First-principles data

DFT-LDA gives 1T-Nb2CS2 (P-3m1) (+2.25% shear strain between [1-100] and [0001]) a density of states N(E) averaged over approximately EF ± 0.2 eV of 0.296 states/eV per atom.

DFT (PBEsol) gives Al2 Si1 (P4/nmm) a density of states N(E) averaged over approximately EF ± 0.2 eV of 0.404 states/eV per atom, an elastic tensor component C11 of 133.9 GPa, an elastic tensor component C12 of 60.16 GPa, an elastic tensor component C13 of 55.57 GPa, an elastic tensor component C33 of 150.4 GPa and an elastic tensor component C44 of -11.72 GPa.

HISS predicts that O1 P2 Ti6 (C2/m) has a density of states N(E) averaged over approximately EF ± 0.2 eV of 0.375 states/eV per atom.

rVV10 gives LiCdAs (R-3m) a density of states N(E) averaged over approximately EF ± 0.2 eV of 0.059 states/eV per atom.

AM05 gives Ag1 Al2 La1 Pt2 (P-3m1) (on the lattice of MgLaPt2Al2) a density of states N(E) averaged over approximately EF ± 0.2 eV of 0.541 states/eV per atom.

DFT (PBEsol) predicts that C38-type MnAlGe (-2% biaxial strain in the (110) plane) has a density of states N(E) averaged over approximately EF ± 0.2 eV of 0.582 states/eV per atom, a spin polarisation near the Fermi level of -59.90 %, a maximum site-projected spin moment of 1.694 μ_B, an energy relative to the unstrained structure of 11.39 meV per atom and a half-trace of the in-plane stress tensor (compression negative) of -6.163 GPa. In experiments on unstrained MnAlGe (P4/nmm), the ordered moment is 1.4 μB (powder, for Mn, neutron diffraction).

r2SCAN+rVV10 predicts that Mo2 Se6 Ti1 (P-31m) has a density of states N(E) averaged over approximately EF ± 0.2 eV of 0.430 states/eV per atom.

optB88-vdW predicts that Hf1 N3 Nb1 Zr1 (P3m1) has a density of states N(E) averaged over approximately EF ± 0.2 eV of 0.343 states/eV per atom.